Calculated properties

formula  symmetry  case  theory  result  measured
Nowotny–Juza ZnLiAs  -  -  GGA-PBEsol  lowest zone-center optical phonon frequency (negative if imaginary) 183.2 cm^-1; mean linear expansion coefficient α at 300 K 16.47 10⁻⁶/K; heat-capacity-weighted average of the mode Grüneisen parameters at 300 K 1.350; molar heat capacity at constant pressure and 300 K 69.27 J/(mol K); entropy at 298.15 K 89.10 J/(mol K)  -
orthorhombic Al2GaIn3Sb6  Pmm2  -  PET-OMAD-S (machine-learned potential)  lowest zone-center optical phonon frequency (negative if imaginary) 35.97 cm^-1; mean linear expansion coefficient α at 300 K 1.290 10⁻⁶/K; heat-capacity-weighted average of the mode Grüneisen parameters at 300 K 0.141; molar heat capacity at constant pressure and 300 K 284.4 J/(mol K); entropy at 298.15 K 481.2 J/(mol K)  -
hexagonal LaTeF  P-6m2  -  r²SCAN  lowest zone-center optical phonon frequency (negative if imaginary) 112.5 cm^-1; mean linear expansion coefficient α at 300 K 12.99 10⁻⁶/K; basal-plane linear expansion coefficient α⊥ at 300 K 14.08 10⁻⁶/K; linear thermal expansivity along c at 300 K 10.83 10⁻⁶/K; heat-capacity-weighted average of the mode Grüneisen parameters at 300 K 1.768; molar heat capacity at constant pressure and 300 K 72.45 J/(mol K)  -
AuF  I41/amd  -  GGA-PBEsol  lowest zone-center optical phonon frequency (negative if imaginary) 48.47 cm^-1; mean linear expansion coefficient α at 300 K 7.336 10⁻⁶/K; heat-capacity-weighted average of the mode Grüneisen parameters at 300 K 0.276; molar heat capacity at constant pressure and 300 K 45.58 J/(mol K); entropy at 298.15 K 81.32 J/(mol K)  -
Ag2O3  Fdd2  -  r²SCAN  lowest zone-center optical phonon frequency (negative if imaginary) 107.2 cm^-1; mean linear expansion coefficient α at 300 K 6.477 10⁻⁶/K; heat-capacity-weighted average of the mode Grüneisen parameters at 300 K 0.637; molar heat capacity at constant pressure and 300 K 97.80 J/(mol K); entropy at 298.15 K 103.80 J/(mol K)  -
tetragonal PbSnGe2  P-4m2  -  PET-OMAD-S (machine-learned potential)  lowest zone-center optical phonon frequency (negative if imaginary) 20.81 cm^-1; mean linear expansion coefficient α at 300 K 3.304 10⁻⁶/K; heat-capacity-weighted average of the mode Grüneisen parameters at 300 K 0.326; molar heat capacity at constant pressure and 300 K 96.12 J/(mol K); entropy at 298.15 K 178.72 J/(mol K)  -
rhombohedral CuSiAsS  R3m  -  GGA-PBEsol  lowest zone-center optical phonon frequency (negative if imaginary) 70.46 cm^-1; mean linear expansion coefficient α at 300 K 7.103 10⁻⁶/K; basal-plane linear expansion coefficient α⊥ at 300 K 6.111 10⁻⁶/K; linear thermal expansivity along c at 300 K 9.086 10⁻⁶/K; heat-capacity-weighted average of the mode Grüneisen parameters at 300 K 0.949; molar heat capacity at constant pressure and 300 K 88.32 J/(mol K)  -
tetragonal Al2Ga2InSb5  I-4m2  -  PET-OMAD-S (machine-learned potential)  lowest zone-center optical phonon frequency (negative if imaginary) 38.86 cm^-1; mean linear expansion coefficient α at 300 K 1.549 10⁻⁶/K; heat-capacity-weighted average of the mode Grüneisen parameters at 300 K 0.168; molar heat capacity at constant pressure and 300 K 234.9 J/(mol K); entropy at 298.15 K 386.5 J/(mol K)  -
tetragonal Cd2MgS2Se  I-4m2  -  PET-OMAD-S (machine-learned potential)  lowest zone-center optical phonon frequency (negative if imaginary) 42.39 cm^-1; mean linear expansion coefficient α at 300 K 5.706 10⁻⁶/K; heat-capacity-weighted average of the mode Grüneisen parameters at 300 K 0.616; molar heat capacity at constant pressure and 300 K 139.14 J/(mol K); entropy at 298.15 K 212.40 J/(mol K)  -
orthorhombic AgPd  Pmmn  -  PET-OMAD-S (machine-learned potential)  lowest zone-center optical phonon frequency (negative if imaginary) 82.28 cm^-1; mean linear expansion coefficient α at 300 K 16.21 10⁻⁶/K; heat-capacity-weighted average of the mode Grüneisen parameters at 300 K 2.837; molar heat capacity at constant pressure and 300 K 50.06 J/(mol K); entropy at 298.15 K 75.38 J/(mol K)  -
tetragonal Sc2PSe  P4/mmm  -  GGA-PBEsol  lowest zone-center optical phonon frequency (negative if imaginary) 113.2 cm^-1; mean linear expansion coefficient α at 300 K 11.21 10⁻⁶/K; basal-plane linear expansion coefficient α⊥ at 300 K 11.28 10⁻⁶/K; linear thermal expansivity along c at 300 K 11.09 10⁻⁶/K; heat-capacity-weighted average of the mode Grüneisen parameters at 300 K 1.655; molar heat capacity at constant pressure and 300 K 93.60 J/(mol K)  -
SiS2  Cc  -  GGA-PBEsol  lowest zone-center optical phonon frequency (negative if imaginary) 54.77 cm^-1; mean linear expansion coefficient α at 300 K 11.37 10⁻⁶/K; heat-capacity-weighted average of the mode Grüneisen parameters at 300 K 0.577; molar heat capacity at constant pressure and 300 K 62.10 J/(mol K); entropy at 298.15 K 74.28 J/(mol K)  SiS2 (Ibam): heat capacity 77 J/(mol K), standard entropy 80.3 J/(mol K) (298 K)
stannite HgCu2SiTe4  I-42m  -  GGA-PBEsol  lowest zone-center optical phonon frequency (negative if imaginary) 34.91 cm^-1; mean linear expansion coefficient α at 300 K 7.893 10⁻⁶/K; heat-capacity-weighted average of the mode Grüneisen parameters at 300 K 0.924; molar heat capacity at constant pressure and 300 K 191.36 J/(mol K); entropy at 298.15 K 333.52 J/(mol K)  -
W2IrRu  Cmmm  -  GGA-PBEsol  lowest zone-center optical phonon frequency (negative if imaginary) 81.18 cm^-1; mean linear expansion coefficient α at 300 K 6.234 10⁻⁶/K; heat-capacity-weighted average of the mode Grüneisen parameters at 300 K 2.368; molar heat capacity at constant pressure and 300 K 98.84 J/(mol K); entropy at 298.15 K 141.92 J/(mol K)  -
Hf2SnGeO8  Cmmm  -  PET-OMAD-S (machine-learned potential)  lowest zone-center optical phonon frequency (negative if imaginary) 79.31 cm^-1; mean linear expansion coefficient α at 300 K 4.048 10⁻⁶/K; heat-capacity-weighted average of the mode Grüneisen parameters at 300 K 0.927; molar heat capacity at constant pressure and 300 K 228.6 J/(mol K); entropy at 298.15 K 224.4 J/(mol K)  -
monoclinic AlCdCuS3  Cm  -  PET-OMAD-S (machine-learned potential)  lowest zone-center optical phonon frequency (negative if imaginary) 57.87 cm^-1; mean linear expansion coefficient α at 300 K 6.127 10⁻⁶/K; heat-capacity-weighted average of the mode Grüneisen parameters at 300 K 0.751; molar heat capacity at constant pressure and 300 K 133.98 J/(mol K); entropy at 298.15 K 184.62 J/(mol K)  -
iridarsenite (IrAs2)  P21/c  -  r²SCAN  lowest zone-center optical phonon frequency (negative if imaginary) 104.6 cm^-1; mean linear expansion coefficient α at 300 K 5.886 10⁻⁶/K; heat-capacity-weighted average of the mode Grüneisen parameters at 300 K 1.376; molar heat capacity at constant pressure and 300 K 69.30 J/(mol K); entropy at 298.15 K 84.30 J/(mol K)  -
rhombohedral Al2B4N5P  R3  -  r²SCAN  lowest zone-center optical phonon frequency (negative if imaginary) 252.1 cm^-1; mean linear expansion coefficient α at 300 K 3.322 10⁻⁶/K; heat-capacity-weighted average of the mode Grüneisen parameters at 300 K 0.862; molar heat capacity at constant pressure and 300 K 157.2 J/(mol K); entropy at 298.15 K 93.71 J/(mol K)  -
orthorhombic CuLuSrS3  Cmcm  -  r²SCAN  lowest zone-center optical phonon frequency (negative if imaginary) 48.79 cm^-1; mean linear expansion coefficient α at 300 K 14.21 10⁻⁶/K; heat-capacity-weighted average of the mode Grüneisen parameters at 300 K 1.470; molar heat capacity at constant pressure and 300 K 142.02 J/(mol K); entropy at 298.15 K 201.18 J/(mol K)  -
orthorhombic GaAlPBi  Pmm2  -  r²SCAN  lowest zone-center optical phonon frequency (negative if imaginary) 70.88 cm^-1; mean linear expansion coefficient α at 300 K 5.839 10⁻⁶/K; heat-capacity-weighted average of the mode Grüneisen parameters at 300 K 0.727; molar heat capacity at constant pressure and 300 K 90.96 J/(mol K); entropy at 298.15 K 129.24 J/(mol K)  -
orthorhombic CuCa2O3  Immm  -  r²SCAN  lowest zone-center optical phonon frequency (negative if imaginary) 165.5 cm^-1; mean linear expansion coefficient α at 300 K 11.94 10⁻⁶/K; heat-capacity-weighted average of the mode Grüneisen parameters at 300 K 1.558; molar heat capacity at constant pressure and 300 K 126.90 J/(mol K); entropy at 298.15 K 125.28 J/(mol K)  -
SrAl2Te4  I422  -  PET-OMAD-S (machine-learned potential)  lowest zone-center optical phonon frequency (negative if imaginary) 37.18 cm^-1; mean linear expansion coefficient α at 300 K 17.77 10⁻⁶/K; basal-plane linear expansion coefficient α⊥ at 300 K 19.55 10⁻⁶/K; linear thermal expansivity along c at 300 K 14.21 10⁻⁶/K; heat-capacity-weighted average of the mode Grüneisen parameters at 300 K 1.115; molar heat capacity at constant pressure and 300 K 168.21 J/(mol K)  -
Ga2O3  R-3  -  PET-OMAD-S (machine-learned potential)  lowest zone-center optical phonon frequency (negative if imaginary) 130.3 cm^-1; mean linear expansion coefficient α at 300 K 6.855 10⁻⁶/K; heat-capacity-weighted average of the mode Grüneisen parameters at 300 K 1.096; molar heat capacity at constant pressure and 300 K 95.65 J/(mol K); entropy at 298.15 K 89.25 J/(mol K)  Ga2O3 (C2/m): linear thermal expansion coefficient 3.65 10⁻⁶/K (295 K, powder X-ray diffraction); Ga2O3 (monoclinic, C2/m): heat capacity 92.11 J/(mol K) (298 K); Ga2O3 (β, C2/m): standard entropy 20.31 cal/(mol K) (298 K)
monoclinic MoAs2  C2/m  at 10 GPa  r²SCAN  lowest zone-center optical phonon frequency (negative if imaginary) 152.9 cm^-1; mean linear expansion coefficient α at 300 K 5.988 10⁻⁶/K; heat-capacity-weighted average of the mode Grüneisen parameters at 300 K 1.464; molar heat capacity at constant pressure and 300 K 69.54 J/(mol K); entropy at 298.15 K 81.69 J/(mol K)  -